Calculated properties

| compound | space group | system | lab value | method | result |
|---|---|---|---|---|---|
| Sn2O3 | R-3 | - | - | DFT-HSE06 | calculated minimum vertical gap between the valence and conduction bands 3.51 eV |
| Ti(AsO4)F | C2/c | - | - | DFT-HSE06 | calculated minimum vertical gap between the valence and conduction bands 4.76 eV; calculated fundamental gap including spin–orbit effects 4.56 eV |
| Ag1 Ce1 Cl6 Cs1 | No. 163 | - | - | r²SCAN+rVV10 | calculated minimum vertical gap between the valence and conduction bands 0.79 eV |
| Li2Te·2H2O | Cmmm | - | - | DFT-HSE06 | calculated minimum vertical gap between the valence and conduction bands 3.57 eV |
| γ-CuBr | No. 216 | r²SCAN-relaxed geometry | band gap = 3.0 eV | B3LYP | calculated minimum vertical gap between the valence and conduction bands 2.47 eV |
| Br2 Cd1 Cl2 In2 | No. 12 | - | - | r²SCAN+rVV10 | calculated minimum vertical gap between the valence and conduction bands 2.47 eV |
| Ba2 Sb3 | No. 14 | - | - | DFT-HSE06 | calculated minimum vertical gap between the valence and conduction bands 0.90 eV |
| K1 Pt2 Se3 | No. 164 | - | - | DFT-HSE06 | calculated minimum vertical gap between the valence and conduction bands 1.82 eV; calculated fundamental gap including spin–orbit effects 1.56 eV |
| Ba2 Ga2 O7 Si1 | No. 4 | - | - | DFT-HSE06 | calculated minimum vertical gap between the valence and conduction bands 5.09 eV; calculated fundamental gap including spin–orbit effects 5.08 eV |
| Cu1 Sc1 Se3 Sn1 | No. 63 | - | - | DFT-HSE06 | calculated minimum vertical gap between the valence and conduction bands 1.79 eV; calculated fundamental gap including spin–orbit effects 1.30 eV; calculated SOC-corrected minimum direct gap 1.73 eV |
| Pb1 S2 | No. 140 | - | - | DFT-HSE06 | calculated minimum vertical gap between the valence and conduction bands 1.41 eV; crystallographic density D$_x$ 6.33 g/cm³; formation energy with respect to competing phases 60 meV/atom |
| double perovskite Ca$_2$ScNbO$_6$ | - | - | - | DFT-HSE06 | calculated minimum vertical gap between the valence and conduction bands 4.91 eV |
| Np2 O9 Pb1 Rb3 | No. 164 | - | - | DFT-HSE06 | calculated minimum vertical gap between the valence and conduction bands 1.13 eV |
| Mg1 O9 Ti1 V4 | No. 147 | - | - | DFT-HSE06 | calculated minimum vertical gap between the valence and conduction bands 1.92 eV; crystallographic density D$_x$ 4.62 g/cm³; formation energy with respect to competing phases 36 meV/atom |
| LuVO4 | P4/nbm | - | LuVO4 (I41/amd): band gap = 3.8 eV (single crystal), band gap = 3.87 eV (luminescence excitation spectra) | DFT-HSE06 | calculated minimum vertical gap between the valence and conduction bands 3.66 eV; calculated fundamental gap including spin–orbit effects 3.63 eV |
| O9 S2 W1 | No. 14 | - | - | DFT-HSE06 | calculated minimum vertical gap between the valence and conduction bands 3.72 eV |